DFT results

GGA-PBEsol run on Mo3Ru3Co2 (space group Pmm2) finished: net magnetization = 0.15 μ_B/atom
r2SCAN+U run on SrMgCoF6 (space group P-31c) finished: average on-site harmonic force constant for strontium = 125 N/m, average on-site harmonic force constant for magnesium = 203 N/m, average on-site harmonic force constant for cobalt = 220 N/m, average on-site harmonic force constant for fluorine = 104 N/m
r²SCAN run on MgRu2B2 (space group P4/mbm) finished: n(Ru 4d) per atom summed over filled states = 7.4, occupied Ru 4d band center relative to the Fermi level = -3.37 eV, n(B 2p) per atom summed over filled states = 2.5, occupied B 2p band center relative to the Fermi level = -4.94 eV
HSE06+D3(BJ) run on YAt3 (space group Cmcm) finished: theoretical Eg (direct) = 2.076 eV, orientationally averaged effective hole mass (harmonic average) = 0.516 m_e, Voigt–Reuss–Hill shear modulus = 14.33 GPa, Young's modulus (Voigt–Reuss–Hill average) = 36.10 GPa, VRH Poisson's ratio = 0.259
WC run on CuAl (space group Cmme) finished: atomic volume = 13.1 Å³/atom; vs experimental value: CuAl (C2/m): volume = 14.03 Å³/atom (diffraction)
optPBE-vdW run on brookite titania (space group Pbca), strained +5.4% in shear between [001] and [100] finished: orientationally averaged effective hole mass (harmonic average) = 1.564 m_e; vs experimental value: unstrained TiO2 (anatase, I41/amd): hole mass = 0.8 m_e (298 K)
r2SCAN+rVV10 run on Sr6Si2NH (space group P21/c) finished: minimum strontium–nitrogen bond distance d_min = 2.52 Å, minimum strontium–hydrogen bond distance d_min = 2.72 Å, minimum strontium–silicon bond distance d_min = 3.17 Å
GGA-PBEsol run on Cu2MnGaSe4 (space group I-42m), Ga_Mn⁰, 32-atom simulation cell finished: density of states within about 0.4 eV of the Fermi energy = 0.317 states/eV per atom, spin polarization P close to the Fermi level = 59.22 %, total spin magnetic moment of the cell = 12 μ_B, largest local spin magnetic moment μ_spin = 3.837 μ_B
r²SCAN run on Sr2Cu4AsP3 (space group P-4m2) finished: unscreened intraband plasma energy = 4.62 eV, smallest eigenvalue of the unscreened plasma frequency tensor = 2.51 eV, energy of the lowest plasmon mode = 15.09 eV, solar absorptance αs (opaque) = 50 %, T_lum (film thickness 10 nm) = 62 %, hyperbolic bandwidth = 0.45 eV
r2SCAN + spin-orbit coupling run on Rb2MnSnCl6 (space group Fm-3m) finished: magnetocrystalline anisotropy coefficient = -0.012 MJ/m³, E_MCA = -0.022 meV per magnetic atom
HSE run on NaCrSi2O6 (space group C2/c), (11-1) surface, ending in NaO over SiO, from the bulk band edges finished: E_vac − E_CBM = 2.87 eV
r²SCAN run on AgPd2O4 (space group C2/m) finished: density of states at the Fermi level = 0.44 per eV per atom
r²SCAN run on Y4FeAl (space group C2/m) finished: normalized volume derivative of the magnetic moment, (V/M)(dM/dV) = 1.27, bulk modulus = 47.4 GPa
HSE run on c-indium sesquioxide, nearest-neighbor Va_In–Si_In pair (remark: shallow levels aren't counted) finished: lower limit of the stable charge-state range = -2 e
r²SCAN run on Fe2Ni8Cu (space group C2/m) finished: mean Fe Bader volume = 10.2 Å³, mean Ni Bader volume = 11.0 Å³, mean Cu Bader volume = 10.9 Å³
HSE run on CeDy2TmN4 (space group P2/m) (remark: 4f levels left out) finished: theoretical band gap = 0.00 eV